Computed values

Within r²SCAN+rVV10, C9H6N2O5 in P-1 is found to have an effective hole mass along a direction tilted 10° from the c axis of 5.8 m0, a m*_h (15° off [110]) of 9.2 m0 and a m_h* (21° from a) of 13 m0.

Within r2SCAN, zinc-blende CdTe in F-43m is found to have a volume per atom of 35 A^3/atom. Measurements on it find a volume of 34.01 Å³/atom (diffraction).

Valence-band holes in tetragonal Pb3Ti2O7 in #139 was studied in r²SCAN with spin–orbit coupling, where its Seebeck coefficient α for a doping density of 1e+18/cm³ at 300 K equals 538 μV/K, its Seebeck coefficient α for a doping density of 1e+19/cm³ at 300 K equals 340 μV/K, its Seebeck coefficient α for a doping density of 1e+20/cm³ at 300 K equals 151 μV/K and its Seebeck coefficient α for a doping density of 1e+21/cm³ at 300 K equals 30 μV/K.

monoclinic CsRbLi3Br5 in #8 was studied in HSE06 (remark: without LO-TO splitting), where its highest Γ-point phonon frequency equals 340 cm-1.

Within r2SCAN, tetragonal Mg2FePd9 in #123 is found to have a partial DOS of Fe 3d states at E_F per eV and Fe atom of 0.59 and a partial DOS of Pd 4d states at E_F per eV and Pd atom of 0.85.

TiHf2S4Se2 in P-3m1 was studied in rVV10, where its B_0 equals 39 GPa.

cubic CdSnBi2 in #225 (external pressure of 3 GPa) was studied in PET-MAD-S 1.6 (machine-learned potential), where its volume per atom equals 27 A^3/atom.

Within r2SCAN, Sn at infinite dilution in rhombohedral SrAg4Sb2 in #166 (remark: it replaces Sb; with a chemical potential of 0.0 eV for the replaced atom) is found to have a solution energy referenced to the solute's elemental chemical potential of 0.45 eV.

Within r²SCAN+rVV10, cubic MgO(100) with a TaN(11-20) [P-62m] overlayer is found to have a shortest interatomic distance across the interface of 2.07 angstrom.

Within r2SCAN, rhombohedral Ti3VFe8 in #160 is found to have a partial DOS of Ti 3d states at E_F per eV and Ti atom of 1.02, a partial DOS of V 3d states at E_F per eV and V atom of 1.62 and a partial DOS of Fe 3d states at E_F per eV and Fe atom of 0.62.

Within r²SCANh, monoclinic CoB2O4 in #15 (remark: the magnetic order is undecided) is found to have a magnetic moment of 0.4 μB per atom.

Within r2SCAN, amorphous tantalum-nitrogen (71 at.% Ta and 29 at.% N) (remark: a learned potential made the glass; some cells are partly ordered) is found to have a Kubo-Greenwood dc resistivity at T = 300 K of 217 μΩ-cm.

Within r²SCAN+U+rVV10, rhombohedral SrMn3Br8 in #166 is found to have a hole effective mass in the ab plane of 2.6 m0.

Within MACE-MPA-0 (machine-learned potential), RbKSe in Pnma is found to have a G_H of 8.16 GPa, a Young's modulus (Voigt–Reuss–Hill average) of 20.87 GPa, a frequency of the highest optical mode at Γ in the computed cell of 140.5 cm-1, a polycrystalline Poisson's ratio ν (Hill average) of 0.279, a polycrystalline longitudinal sound velocity of 2.950 km s⁻¹ and a transverse acoustic velocity v_T in polycrystalline form of 1.633 km s⁻¹.

fcc Ir was studied in HSEsol, where its DOS within ~0.4 eV of E_F equals 0.637 states/eV per atom.

Sc2RhIr in Fm-3m was studied in r2SCAN, where its E_f equals -1.1 eV per atom.